Calculated properties

[r2SCAN] PbFeIO6 (P312): bulk over shear modulus = 2.40, longitudinal sound speed = 4.95 km/s, transverse sound speed = 2.56 km/s, mean sound speed = 2.87 km/s, Debye temperature = 353 K, minimum lattice thermal conductivity = 0.96 W/(m K)
[r2SCAN+rVV10] film of Fe(100) (Im-3m) on BaTiO3(100) (Amm2) (remark: this method failed a lab check: work of separation): work of separation = 2.90 J/m²
[PBEsol] Ti4BO (P2/m): formation energy = -1.11 eV/atom
[r2SCAN] WTaHf (Imma): nearest neighbours (W–W) = 2.68 Å, nearest neighbours (Ta–W) = 2.72 Å, nearest neighbours (Hf–W) = 3.16 Å
[r2SCAN] LaRhGa2 (Cmmm): shear modulus = 34.5 GPa, Young's modulus = 92.6 GPa, Poisson ratio = 0.34, density = 7.60 g/cm³, hydrostatic bulk modulus = 95.2 GPa, universal anisotropy index = 1.1
[r2SCAN] IrLaGe3 (I4mm), neutral La monovacancy (VLa), La-rich: unrelaxed formation energy = 4.70 eV, change of net moment = 0.0 μB
[r2SCAN+SOC] BeCd4S5 (I-4m2): calculated band gap = 1.81 eV
[r2SCAN] C18H22I2N2O7 (C2): r2SCAN gap without the coupling = 3.87 eV
[r2SCAN] Ag3Pt (Pm-3m), neutral Pt monovacancy (VPt), Pt-rich: unrelaxed formation energy = 0.84 eV, change of net moment = 0.0 μB
[r2SCAN] Ru5CrTi6 (Immm): site moments (Cr) = 1.94 μB
[HSE06] Pb2As3O6Br (P21/m): calculated band gap = 4.37 eV
[HSE06] Zn4CuNi2 (I4/mmm): formation energy = -0.15 eV/atom
[r2SCAN] Pd2Ge on top of 3C-SiC(110): interface energy = 2.15 J/m²
[PBEsol] VScN2 (I4_1/amd): formation energy = -1.57 eV/atom
[PBEsol] Zr3TiTa6Si8 (P1): volume = 16.0 Å³/atom
[HSE06 + spin-orbit coupling] In0.25Ga0.75As0.125Sb0.875/AlGaSb (Al content 87.5%) heterojunction (substrate: GaSb(001)): electron barrier from the first layer into the second = 0.661 eV, hole barrier from the first layer into the second = 0.372 eV, calculated first layer's gap = 0.361 eV, calculated second layer's gap = 1.39 eV
[r2SCAN+rVV10] CuCa (P6_3/mmc): colour CIELAB (L*) = 87, colour CIELAB (a*) = -3, colour CIELAB (b*) = 21, colour CIELAB (C*) = 21
[HSE06 + spin-orbit coupling] AlScY2O6 (P2_1/c), hole transport: highest power factor over relaxation time (300 K) = 9.6 ×10¹⁰ W/(m K² s), highest power factor over relaxation time (600 K) = 22 ×10¹⁰ W/(m K² s), highest power factor over relaxation time (900 K) = 28 ×10¹⁰ W/(m K² s)
[PBEsol] Ba3As2S8 (P-3m1): hole mass (harmonic mean over directions) = 0.640 m_e, shear modulus (Hill average) = 17.38 GPa, Young's modulus (Hill average) = 45.09 GPa, elastic constant C11 = 57.46 GPa, elastic constant C12 = 31.29 GPa, elastic constant C13 = 14.34 GPa
[r2SCAN+rVV10] IrGd6Cl10 (P-1): hole mass (at 3° from b) = 1.7 m_e, hole mass (at 9° from a) = 3.4 m_e, hole mass (at 4° from the normal to the ab plane) = 26 m_e
[r2SCAN] WMoCr4 (F-43m): elastic constant (C11) = 321 GPa, elastic constant (C12) = 266 GPa, elastic constant (C44) = 124 GPa
[optB88-vdW] Ge7C (Pm): density of states within about 0.2 eV of the Fermi level = 0.095 states/eV per atom
[r2SCAN+rVV10] Ag2Hg2GeO5 (P1): formation energy = -0.77 eV/atom
[r2SCAN+rVV10] Al2HgSe2 (P-3m1): density = 5.28 g/cm³, energy above competing phases = 69 meV/atom, cohesive energy = 3.32 eV/atom
[HSE06] SnZn2La2 (Immm): formation energy = -0.53 eV/atom
[evGW0@r2SCAN] AlGaBeTe4 (I-4), +0.8% biaxial strain in the (001) plane: calculated smallest direct gap = 2.650 eV
[r2SCAN+rVV10 with HSE06 band edges] GaP(100) (F-43m)/ZnS(100) (F-43m) heterointerface, fit 2: valence offset (film less substrate) = 0.727 eV, conduction offset (film less substrate) = -0.464 eV [experiment: the interface of ZnS with GaP: valence band offset 0.83 eV (GaP's edge is the higher)]
[r2SCAN] IrCoCaSi2 (I-4m2): phonon energy below which half of the resistivity at 77 K lies = 16 meV
[r2SCAN] C49 TiSi2 (Cmcm), +2% biaxial strain in the (100) plane: lattice constant a = 3.489 Å, lattice constant b = 13.78 Å, lattice constant c = 3.636 Å, density = 3.952 g/cm³, mean distance to the nearest neighbour = 2.506 Å, shortest distance from Ti to its first shell of neighbours = 2.604 Å [experiment: TiSi2 (Cmcm): a = 3.55, b = 13.49, c = 3.55 Å (film, X-ray diffraction, on the paper's own axes); unstrained TiSi2 (C49, Cmcm): density 3.9 g/cm³]
[r2SCAN + spin-orbit coupling] t-ZrO2, hole transport: highest power factor over relaxation time (300 K) = 49 ×10¹⁰ W/(m K² s), highest power factor over relaxation time (600 K) = 89 ×10¹⁰ W/(m K² s), highest power factor over relaxation time (900 K) = 110 ×10¹⁰ W/(m K² s)
[PBEsol] half-Heusler ZnLiAs (F-43m), at 1.5 GPa (remark: without LO-TO splitting): highest zone-center phonon = 344 cm-1
[r2SCAN with HSE06 band edges] Ca3Ge2P4 (P2_1/c), substitutional O on the P site (OP), site 4e at 0.0 0.56 0.75, in the growth that favours it most: formation energy with Fermi level in mid gap = 1.74 eV